| Formula | Symmetry | System | Method | Remark | Result | experiment |
|---|---|---|---|---|---|---|
| NiHfSe4 | Pnma | - | r2SCAN+rVV10 | - | magnetization M 0.0 μ_B/atom | - |
| Ni2CaO4 | P2/c | - | HSE | - | computed direct band gap 2.23 eV | - |
| C8H8O2 | P-1 | - | r2SCAN+rVV10 | - | K/μ 2.12; longitudinal speed of sound 3.99 km s⁻¹; transverse acoustic velocity 2.15 km s⁻¹; mean sound velocity vm 2.40 km s⁻¹; ΘD 345 K; amorphous limit of the lattice thermal conductivity 1.1 W m-1 K-1 | - |
| ThGeS | I4/mmm | hole carriers | HSE06 with spin–orbit coupling | - | maximum S²σ/τ at 600 K 120 ×10¹⁰ W/(m K² s); maximum S²σ/τ at 900 K 120 ×10¹⁰ W/(m K² s) | - |
| WTi2Al3La4Ba2O18 | P-3 | - | HSE | - | volume 12 Å³ per atom | - |
| R-3m RbPrSe2(10-14) on F-43m InSb(110) | - | - | r2SCAN+rVV10 with HSE06 band edges | 4f levels left out | valence-band offset (RbPrSe2 minus InSb) -1.20 eV; conduction-band offset (RbPrSe2 minus InSb) 1.22 eV | - |
| GaInF4 | C2/c | - | r²SCAN | - | energy spacing of the two uppermost valence bands 2.07 eV | - |
| CaZn2As2 | P-3m1 | - | r2SCAN shifted to the HSE06 gap | - | RI (long-wavelength limit) 3.19; high-frequency dielectric constant ε∞ 10.2; n(589 nm) 3.76; zero-frequency electronic birefringence Δn(0) 0.042; birefringence value (Δn) at λ = 589 nm 0.021; photon energy at which the direct absorption coefficient reaches 1 μm⁻¹ 1.98 eV | - |
| MgGa2O4 | P4122 | electrons | r2SCAN with spin–orbit coupling | - | Seebeck coefficient at 300 K and a carrier concentration of 1e+18 cm⁻³ -340 μV K⁻¹; Seebeck coefficient at 300 K and a carrier concentration of 1e+19 cm⁻³ -157 μV K⁻¹; Seebeck coefficient at 300 K and a carrier concentration of 1e+20 cm⁻³ -43 μV K⁻¹ | - |
| Li2AgTiF8 | Cmmm | - | r²SCAN | - | distance to the convex hull 47 meV per atom; cohesive energy per atom 4.39 eV/atom; density ρ 3.79 g/cc | - |
| ZnCa2N2 | I4/mmm | Mn atom occupying a Zn lattice site, optimal growth conditions for forming the defect | r2SCAN with HSE06 band edges | further charges may be stable | formation energy in the -1 charge state with the Fermi level at the valence band maximum 1.99 eV; formation energy in the -2 charge state with the Fermi level at the valence band maximum 4.05 eV | - |
| CuRb4CsP2 | P63/mmc | - | r2SCAN+rVV10 | - | avg. Bader vol. (Cs) 37.0 Å³; avg. Bader vol. (Rb) 31.8 Å³; avg. Bader vol. (Cu) 23.1 Å³; avg. Bader vol. (P) 46.1 Å³ | - |
| SrSiTeO6 | P312 | at 300 K | r²SCAN | - | median vg of heat-carrying phonons along the direction of lowest κ 2.1 km s⁻¹; median relaxation time of heat-carrying phonons along the lowest-κ direction 13 ps | - |
| Sc2SiSe | R-3m | - | r²SCAN | - | bulk elastic modulus 79 GPa | - |
| Cs5P5Se12 | P-4 | - | r2SCAN+rVV10 shifted to the HSE06 gap | - | computed offset of the absorption onset above the band gap 0.30 eV; photon energy at which the direct absorption coefficient reaches 10 μm⁻¹ 2.83 eV; α_direct at λ = 589 nm 0.00 per μm; theoretical maximum power conversion efficiency of a 0.5 μm thick solar cell from direct absorption 11.1 % | - |
| Fe4CoSiB2 | I4/mcm | - | r²SCAN | - | absorptive part ε2 of the complex permittivity for 633 nm light 18 | - |
| Ga16Co3Y4 | P4/mmm | - | r2SCAN, quasi-harmonic to first order | - | αV/3 at 300 K (r2SCAN) 12.8 10⁻⁶/K; average linear thermal expansion coefficient from 300 to 1000 K calculated with r2SCAN 13.4 10⁻⁶/K; r2SCAN-calculated mean Grüneisen constant at 300 K 1.58; thermal pressure coefficient αK_T at 300 K calculated with r²SCAN 3.63 MPa/K | - |
| orthorhombic Ba2ZnSb2(010)/rhombohedral RbTbSe2(0001) junction | - | - | r2SCAN+rVV10 | - | work of separation W_sep 0.255 J/m^2; shortest distance across the interface 3.60 angstrom; interface dipole 0.763 eV | - |
| RuMnSi2 | P21 | using the MnFeSi2 cell parameters | r²SCAN | - | average nearest-neighbor distance 2.284 angstrom; mean bond length between the Ru site and its 13 nearest neighbours 2.582 angstrom | - |
| (O2)2Al4(F2)F14 | P-1 | - | r2SCAN+rVV10 | - | density ρ 2.94 g/cc; formation energy ΔEcp relative to the most competing phases 27 meV per atom; cohesive energy per atom 4.31 eV/atom | - |
| La7Ru2Sn2 | Imm2 | - | r²SCAN | - | shortest La–Ru bond length 2.60 angstrom; shortest La–Sn bond length 3.23 angstrom | - |
| BaAs2O6 | P63/mcm | calculated at 300 K | r²SCAN | - | median group velocity vg of the heat carriers in the direction of maximum thermal conductivity 2.5 km s⁻¹; median τph (heat carriers, highest-κ direction) 12 ps | - |
| In4GeAs2S | I-4 | (110) surface | r2SCAN+rVV10 | - | surface energy σ 0.7 J/m^2 | - |
| NiFeScGe2 | I-4m2 | - | SevenNet-0 (machine-learned potential) | - | volume 15 Å³ per atom | - |
| hexagonal La2O2S | P-3m1 | - | r²SCAN | - | volume 20 Å³ per atom | volume = 19.70 Å³/atom (diffraction) |
| SrIn2S4 | Fddd | S vacancy, site 32h at 0.0 0.09 0.5 | r2SCAN+rVV10 with HSE06 band edges | further charges may be stable | ZPL energy for hole capture by the +1 charge state 1.85 eV; Franck–Condon shift for hole capture at charge +1 1.47 eV; ⟨ħω⟩ (h⁺ capture, initial q = +1) 14 meV; Huang–Rhys factor S (lower bound, hole capture, q = +1) 106.5; classical barrier ΔEb for non-radiative hole capture in the +1 charge state 0.02 eV | - |
| Sn2Y2Sr | P4/mbm | - | r²SCAN | - | volume 31 Å³ per atom | - |
| YAlO3 | Pnma | - | PBE0 | - | high-frequency dielectric constant ε∞ 3.69; minimum optical phonon frequency at q = 0 130 cm⁻¹; highest Γ-point phonon frequency including LO–TO splitting 771 cm⁻¹ | electronic permittivity = 3.625 (orthorhombic distorted perovskite (Pbnm), single crystal, along b, 300 K, spectroscopic ellipsometry) |
| AlPt3Ti2 | Cmmm | - | r²SCAN | - | Al-site Vzz -0.37 ×10²¹ V/m²; electric field gradient asymmetry η at the aluminum nucleus 0.90; Al quadrupolar coupling magnitude 1.32 MHz; highest pure quadrupole resonance frequency of aluminum 0.354 MHz | - |
| SrLiSb | Pnma | calculated at 300 K | r2SCAN+rVV10 | - | percentage ratio of third-order to harmonic forces under classical thermal sampling 18; percentage of the inverse lifetime of heat-carrying phonons due to four-phonon collisions 20; wave-like tunneling share of κL in percent 3 | - |
| BeHgSe2 | Pna21 | La atom occupying a Hg lattice site | r2SCAN with HSE06 band edges | - | no. of unpaired e⁻ (charge +1) 0.00; no. of unpaired e⁻ (charge 0) 1; no. of unpaired e⁻ (charge -1) 0.00 | - |
| Nb7TaAs3P5 | C2 | neutral Nb-on-As antisite (next to 6 Nb), 32 atoms per supercell | GGA-PBEsol | - | computed E_LUMO − E_HOMO 0.000 eV | - |